Simulation summary

SrTi(AsO4)2 (space group P-3) by r²SCAN+SOC -> bandgap (r2SCAN, SOC included) 3.02 eV
AgCu2PbSe4 (space group I-42m) by SevenNet-l3i5 (machine-learned potential) -> elastic modulus C44 12.89 GPa, VRH Poisson's ratio 0.409, longitudinal wave velocity of the polycrystalline aggregate 3.247 km s⁻¹, polycrystalline transverse sound velocity 1.272 km s⁻¹, Debye characteristic temperature from elastic data 146.2 K
AgIn3As2S2 (space group No. 115), calculated at 600 K by r²SCAN+rVV10 -> lattice thermal conductivity 0.75 W/mK, lattice thermal conductivity κ_pure of isotopically pure material 0.75 W/mK, κL at 100 nm grain size 0.68 W/mK, thermal diffusivity of the lattice 0.48 mm²/s, volumetric specific heat at constant volume 1.56 MJ/(m³ K), heat-capacity-weighted anharmonic linewidth (% of frequency) 7.5
Nb5CrRu4 (space group No. 123) by DFT-r2SCAN -> main component Vzz of the EFG tensor at Cr 2.87 ×10²¹ V/m², ηQ(Cr) 0.00, magnitude of CQ(Cr) 10.4 MHz, highest pure quadrupole resonance frequency of chromium 5.21 MHz
TiCr2 (space group No. 227) by optB86b-vdW -> frequency of the lowest Γ-point optical mode (negative values denote imaginary frequencies) 228.7 cm⁻¹
BiNbO4 (space group C2/c) by DFT-r2SCAN -> hole effective mass at 5° from the c axis 0.55 m_0, hole mass 5° off the bc-plane normal 0.74 m_0, effective hole mass parallel to b 5.0 m_0
AcGaIrO6 (space group P312) by DFT-r2SCAN -> energy above the ground-state hull 0.0 meV/atom, E_coh per atom 5.37 eV atom⁻¹, density 7.79 g/cc, formation energy with SOC -1.990 eV atom⁻¹
BiGaO2S (space group No. 99), valence-band holes by r²SCAN+SOC -> Seebeck coefficient S at T = 600 K and doping concentration 1e+18 cm⁻³ 744 μV K⁻¹, Seebeck coefficient S at T = 600 K and doping concentration 1e+19 cm⁻³ 546 μV K⁻¹, Seebeck coefficient S at T = 600 K and doping concentration 1e+20 cm⁻³ 354 μV K⁻¹, Seebeck coefficient S at T = 600 K and doping concentration 1e+21 cm⁻³ 191 μV K⁻¹
Sm3Os (space group Pnma) by DFT-r2SCAN -> optical reflectivity R at 450 nm 57 %, optical reflectivity R at 550 nm 54 %, optical reflectivity R at 633 nm 54 %, optical reflectivity R at 650 nm 54 %
BaHfSi3O9 (space group No. 188) by DFT-r2SCAN -> mean atomic volume 14.2 A^3/atom; vs measured: volume = 14.20 Å³/atom (diffraction)
Co2Ir (space group No. 187) by DFT (LDA) (remark: not the ground state; doubtful: it includes the strain energy of another functional's geometry) -> ΔHf 0.08 eV atom⁻¹
Cs2CoBr4Cl2 (space group No. 71) by DFT-HSE06 -> largest magnitude of the magnetisation integrated over one Co-centred atomic sphere 1.95 Bohr magnetons, largest magnitude of the magnetisation integrated over one Br-centred atomic sphere 0.15 Bohr magnetons
amorphous Ge20Sb11Te69 by r²SCAN+rVV10 (remark: a learned potential made the glass) -> density 5.592 g/cc, modulus of elasticity 22.377 GPa, mean coordination number 2.613, mean bond distance 2.756 Å, ΔEf 0.045 eV atom⁻¹
CaSe(100) with a cubic La(100) overlayer by r²SCAN+rVV10 with HSE06 band edges (remark: this method failed a lab check: a barrier's change between two metals on one substrate) -> barrier height ΦBn 0.24 eV, barrier height ΦBp 2.60 eV
ScIr4Zn8 (space group No. 139) by DFT-r2SCAN -> real part of the dielectric function at 633 nm -3.1, imaginary dielectric function ε2(633 nm) 7.6
Ca8NiCu2 (space group No. 12) by r²SCAN+rVV10 -> closest Cu–Cu contact distance 2.45 Å, Ca–Ni nearest-neighbor distance 2.69 Å, Ca–Cu nearest-neighbor distance 2.92 Å
brannerite-type MgV2O6 (space group C2/m), Mg vacancy by r²SCAN with HSE06 band edges -> E_ZPL (electron capture, initial charge +2) 2.57 eV, Franck–Condon shift for electron capture at charge +2 1.19 eV, luminescence band maximum for radiative capture of an electron by the defect with charge +2 1.39 eV, emission linewidth at 300 K for electron capture by the +2 charge state 0.64 eV
ZnMnSnO4 (space group No. 91) by r²SCAN+U -> modulus of rigidity 52.3 GPa, modulus of elasticity 141 GPa, Poisson's ratio σ 0.35, density 5.93 g/cc, bulk modulus B 154 GPa, A^U 0.59
stannite Zn2CuInS4 (space group No. 121) by DFT (LDA) (remark: doubtful) -> static relative permittivity 10.5
HfZrO4 (space group P21), Hf vacancy by r²SCAN with HSE06 band edges (remark: further charges may be stable) -> E_ZPL (electron capture, initial charge -3) 3.86 eV, Franck–Condon shift for electron capture at charge -3 1.51 eV, ⟨ħω⟩ (e⁻ capture, initial q = -3) 55 meV, lower bound on the Huang–Rhys factor S for electron capture in charge state -3 27.2, classical barrier height Eb for radiationless electron capture at defect charge -3 0.91 eV, luminescence band maximum for radiative capture of an electron by the defect with charge -3 2.35 eV
MnCr2TiO6 (space group No. 146) by r²SCAN+U -> energy above the ground-state hull 48 meV/atom, density 4.91 g/cc
Hf2NbWC4 (space group C2/m) by SevenNet-0 (machine-learned potential) -> Hill-averaged shear modulus GH 111.2 GPa, polycrystalline Young's modulus (Hill) 295.6 GPa, VRH Poisson's ratio 0.329, longitudinal wave velocity of the polycrystalline aggregate 6.003 km s⁻¹, polycrystalline transverse sound velocity 3.029 km s⁻¹, Debye characteristic temperature from elastic data 445.6 K
LaY3Co (space group No. 12) by DFT-r2SCAN -> average Bader volume of La 33.1 Å³, average Bader volume of Y 28.1 Å³, average Bader volume of Co 31.0 Å³
YIrGe (space group No. 62) by DFT-r2SCAN -> worst-axis ρ0λ 40.4 ×10⁻¹⁶ Ω m²
ErCuSn (space group No. 194) by DFT-r2SCAN -> D(EF) 0.28 per eV per atom
Hf3ZrSe8 (space group No. 164), at a pressure of 2 GPa by r²SCAN+rVV10 -> mean atomic volume 24.0 A^3/atom
Pd5SnP (space group P4/mmm) by PBEsol+SOC -> median phonon energy weighted by contribution to the resistivity at 77 K 10 meV
Ca2FePdO6 (space group No. 12) by r²SCAN+U -> 46 component of the elastic stiffness tensor in Voigt notation 4.7 GPa
TiZn4 (space group No. 166) by r²SCAN+rVV10 -> ΔHf -0.07 eV atom⁻¹
Na3AsS4 (space group Pmn21) by rVV10 -> theoretical energy gap 2.09 eV
TiP2O6F2 (space group No. 164) by r²SCAN+rVV10 -> hole effective mass in the ab plane 1.4 m_0
Nb8CN3 (space group P-3m1) by DFT-PBEsol -> density of states within about 0.4 eV of the Fermi energy 0.414 states/eV per atom